crystal; symmetry; system; theory; remark; result; experimental value
orthorhombic Ti4Bi2NaKO12; Amm2, orthorhombic; -; r2SCAN; -; volume 13 Å³ per atom; -
trigonal Ti2Te3; P-31c, trigonal; -; r2SCAN+rVV10; -; net spin moment (with spin-orbit coupling) 0.87 μB per formula unit; -
monoclinic BiPS4; P2_1/c, monoclinic; -; r2SCAN+rVV10; -; volume 25 Å³ per atom; BiPS4 (Ibca): volume 24.13 Å³/atom (diffraction)
C-type AlP3O9; Cc; -; r2SCAN; -; elastic constant (C46) -1.4 GPa; -
monoclinic U2AgNa3S6; C2/m, monoclinic; -; r2SCAN; -; spin polarisation of current 100 %; -
orthorhombic AgPd2Y3; Cmmm, orthorhombic; -; r2SCAN; -; "electrons per atom (filled shells, Y 4d) 2.0; band centre from the Fermi level (filled shells, Y 4d) -2.18 eV; electrons per atom (filled shells, Pd 4d) 9.3; band centre from the Fermi level (filled shells, Pd 4d) -3.34 eV; electrons per atom (filled shells, Ag 4d) 9.7; band centre from the Fermi level (filled shells, Ag 4d) -5.41 eV"; -
monoclinic Ga5Y2; C2/m, monoclinic; -; r2SCAN; -; "states at the Fermi level per eV per atom of its element (Y 4d) 0.48; states at the Fermi level per eV per atom of its element (Ga 4s) 0.011; states at the Fermi level per eV per atom of its element (Ga 4p) 0.13"; -
triclinic C18H12N6NiS4; P-1, triclinic; -; r2SCAN+rVV10; -; "elastic constant (C24) -3.8 GPa; elastic constant (C25) 0.1 GPa; elastic constant (C26) 1.7 GPa; elastic constant (C34) -0.3 GPa; elastic constant (C35) 2.0 GPa; elastic constant (C36) -0.3 GPa"; -
GaBP2; R3m; +1% biaxial strain in the (0001) plane; LDA; -; volume 16 Å³ per atom; -
tetragonal HgLiCsS2; I-4m2, tetragonal; -; DD-r2SCANH; -; calculated band gap 2.7 eV; -
trigonal Mn6Sb2S9; P-31m, trigonal; -; HSE06, on the structure from r2SCAN+rVV10, of the electrons alone, at long wavelengths; -; "birefringence 0.024; refractive index 3.124"; -
tetragonal CuPtCo2; P4mm, tetragonal; keeping the Co2NiCu lattice; HISS; -; "density of states within about 0.2 eV of the Fermi level 0.272 states/eV per atom; spin polarisation near the Fermi level -23.62 %; largest spin moment on one atom 2.122 μB"; -
P4/mmm FeNi(100) on I-42d AgInSe2(110); -; -; r2SCAN+rVV10; this method failed a lab check: work of separation; work of separation 2.15 J/m²; -
monoclinic SnZrCa2N4; P2/m, monoclinic; P = 4 GPa; HSE06; -; calculated band gap 2.2 eV; -
tetragonal Pt4Y2Ge3Si; P-4m2, tetragonal; neutral antisite Si on the Pt sublattice (Si_Pt) (site 2 of 3), 30-atom cell, μ_i = μ_i(pure element); r2SCAN; -; formation energy 1.2 eV; -
B20 AlPt; P2_13, cubic; -; LAK; -; formation energy -1.1 eV per atom; formation enthalpy -199.9 kJ/mol (quoted from the de Boer and Pretorius compilations)
monoclinic Ca6PN2Br3; C2/m, monoclinic; -; r2SCAN + spin-orbit coupling; -; r2SCAN gap with the coupling 2.42 eV; -
Li2BeGeO4; I-4; -; AFQMC on cohesion (with the RPA's size correction); -; "cohesive energy by AFQMC 5.15 eV per atom; share of the cohesive energy that comes from correlation 32 %"; -
orthorhombic V2CuBaO7; Pnma, orthorhombic; -; r2SCAN; -; calculated band gap 1.4 eV; -
orthorhombic AlFe2Hf2; Immm, orthorhombic; -; r2SCAN; -; "field gradient Vzz (Hf) -11.8 ×10²¹ V/m²; field gradient's asymmetry (Hf) 0.25; quadrupole coupling size (Hf) 964 MHz; highest NQR line (Hf) 205 MHz; field gradient Vzz (Fe) -3.46 ×10²¹ V/m²; field gradient's asymmetry (Fe) 0.20"; -
(NO)(IF5)(NO3); P-1; -; HSE06; -; "calculated least direct gap 3.29 eV; calculated band gap with spin-orbit coupling 3.25 eV; calculated least direct gap with spin-orbit coupling 3.28 eV"; -
monoclinic PaGaHgO5; C2/c, monoclinic; -; r2SCAN shifted to the HSE06 gap; -; "refractive index at long wavelengths 1.92; electronic permittivity 3.69; refractive index at 589 nm 1.97; birefringence at long wavelengths 0.183; birefringence at 589 nm 0.196; Abbe number 28"; -
SnHfSi2O7; C2; -; PBEsol; without LO-TO splitting; highest zone-center phonon 991 cm⁻¹; -
triclinic VCr2ZnO6; P1, triclinic; -; r2SCAN+U; -; "nearest neighbours (V–O) 1.80 Å; nearest neighbours (Zn–O) 1.95 Å; nearest neighbours (Cr–O) 1.96 Å"; -